Task: estimate the r²SCAN+U result for Tl2MnF6 (space group P4/nmm).
Answer: decomposition energy ΔEd (compound minus competing phases) 70 meV atom⁻¹

Q: What does r²SCAN+rVV10 give for CuLi4Cl5 (space group I4/mmm)?
A: The mass density is 2.73 g/cm^3, the decomposition energy ΔEd (compound minus competing phases) is 38 meV atom⁻¹ and the atomization energy per atom is 3.51 eV atom⁻¹.

Q: What does r2SCAN meta-GGA give for FeMn2Mo2B2 (space group Pmmn)?
A: The largest site-resolved magnetic moment is 3.65 μ_B, the μ0M is 0.00 T, the abs(P(EF)) is 0.0 % and the min(E_non-FM) − EFM is -208.7 meV per magnetic atom.

Task: estimate the DFT (PBE) result for Bi2Pt9La7 (space group Cmmm).
Answer: mass density 11.71 g/cm^3, decomposition energy ΔEd (compound minus competing phases) 30 meV atom⁻¹, atomization energy per atom 5.76 eV atom⁻¹ and density of states at the Fermi level 0.52 per eV per atom

Q: What does HSE06 hybrid DFT give for Na2PdC2 (space group Immm)?
A: The theoretical band-gap energy is 1.6 eV.
In the lab, Na2PdC2 (P-3m1) shows a smallest direct gap of 2.09 eV (powder, diffuse reflectance).

Q: What does r²SCAN+rVV10 give for ZnSiAsP (space group I212121)?
A: The formation energy from the elements is -0.3 eV atom⁻¹.

Q: What does B3PW91 give for Si2GeSn (space group P-4m2) (-1.5% biaxial strain parallel to (001))?
A: The theoretical band-gap energy is 1.2 eV.

Q: What does r2SCAN meta-GGA give for BV2 (space group P-3m1) (in the CV2 lattice)?
A: The in-plane ρ0 × λ (⊥ c) is 7.177 10⁻¹⁶ Ω m² and the out-of-plane (c-axis) ρλ product is 15.82 10⁻¹⁶ Ω m².

Task: estimate the r2SCAN meta-GGA result for Al2RhFe2 (space group I4/mmm).
Answer: theoretical band-gap energy 0.0 eV

Task: estimate the r²SCAN, of the electrons alone result for InRbTe2 (space group I4/mcm).
Answer: optical anisotropy Δn 0.431 and optical refractive index 2.537

Task: estimate the PET-OMat-S (machine-learned potential) result for TiTaC (space group P3m1) (remark: doubtful: the cell is unstable against strain in DFT).
Answer: VRH shear modulus G 83.44 GPa, Young's modulus (Voigt–Reuss–Hill average) 217.4 GPa, elastic constant C11 375.2 GPa, elastic constant C12 91.94 GPa, elastic constant C13 89.37 GPa and elastic constant C33 363.8 GPa

Task: estimate the DFT (PBEsol) result for Sc3AlN4 (space group I4/mmm) (+1% biaxial strain in the (001) plane, other dimensions held).
Answer: me* 0.22 m₀

Q: What does r²SCAN+U give for Co2Sr3O6 (space group C2/c)?
A: The mass density is 5.28 g/cm^3 and the decomposition energy ΔEd (compound minus competing phases) is 10 meV atom⁻¹.

Task: estimate the DFT (PBEsol) result for NbTi3CN3 (space group P4mm).
Answer: minimum optical phonon frequency ω_min at the Γ point (imaginary modes negative) 160.8 1/cm

Task: estimate the PET-MAD, anharmonic (SCPH), static frequency at 300 K, on a structure that the potential relaxed and DFT didn't result for W4LuNa5O16 (space group C2/m) (temperature: 300).
Answer: static frequency of the lowest-lying zone-centre optic mode at room temperature by SCPH with a machine-learning interatomic potential 44 1/cm

Q: What does r2SCAN meta-GGA give for HgRe2O8 (space group P-3)?
A: The electronic contribution to the dielectric constant from r2SCAN is 3.23.

Task: estimate the r²SCAN+D4 result for NbTe4I (space group P-1).
Answer: net magnetization 0.0 Bohr magnetons per atom

Task: estimate the DFT (PBE) result for ScInO3 (space group R32).
Answer: a 5.465 Å and lattice constant c 14.66 Å

Task: estimate the r²SCAN+rVV10 result for RaPbBr4 (space group P4/mmm).
Answer: formation energy from the elements -1.7 eV atom⁻¹

Task: estimate the r²SCAN+U result for CrSr2O4 (space group Fd-3m).
Answer: mass density 4.60 g/cm^3

Q: What does r²SCAN+rVV10 give for Nb4C2PCl2 (space group R3m)?
A: The volume per atom is 15 Å³ per atom.

Task: estimate the r²SCAN+rVV10 result for InLiGeTe4 (space group I-4).
Answer: mass density 4.97 g/cm^3 and atomization energy per atom 3.04 eV atom⁻¹

Q: What does VASP (HSE06 on PBE+U geometries) give for the (Na, O) defect pair in the Al9Ga8In19N36 layer (d = 25 nm)?
A: The trap level above the valence band edge is 1.107 eV, the activation energy for electron capture is 0.0553 eV and the log10 SRH carrier lifetime is -9.06 s.

Task: estimate the HSE06 hybrid DFT result for cubic Na3SbS4.
Answer: theoretical Eg^dir 3.14 eV

Task: estimate the r2SCAN meta-GGA result for PtKCsP2 (space group Cmcm) (remark: without LO-TO splitting).
Answer: highest optical phonon frequency at Γ 508 1/cm

Q: What does DFT-LDA give for Janus SnSSe (+3% biaxial strain parallel to (0001))?
A: The volume per atom is 23 Å³ per atom.

Q: What does r²SCAN+rVV10 give for PdCaN (space group P4/nmm)?
A: The largest site-resolved magnetic moment is 0.44 μ_B, the μ0M is 0.25 T, the abs(P(EF)) is 87 % and the min(E_non-FM) − EFM is 29 meV per magnetic atom.

Task: estimate the DFT (PBE) result for ScCePSe (space group R3m).
Answer: net magnetization 0.0 Bohr magnetons per atom

Task: estimate the r²SCAN with spin-orbit coupling result for Bi2CdSe (space group P63/mmc).
Answer: signed inversion gap at the r2SCAN level (positive if normal, negative if inverted) -1.48 eV

Q: What does DFT (PBE) give for Li5BrCl4 (space group I4/m)?
A: The formation energy from the elements is -1.8 eV atom⁻¹.

Q: What does DFT-LDA give for Cs3Br2Cl (space group P-3m1)?
A: The longitudinal wave velocity of the polycrystalline aggregate is 2.836 km s⁻¹, the vt (polycrystal) is 1.602 km s⁻¹ and the θD from the mean sound velocity is 163.8 K.

Q: What does r²SCAN+rVV10 give for RbMoRe2As3 (space group Immm)?
A: The volume per atom is 24 Å³ per atom.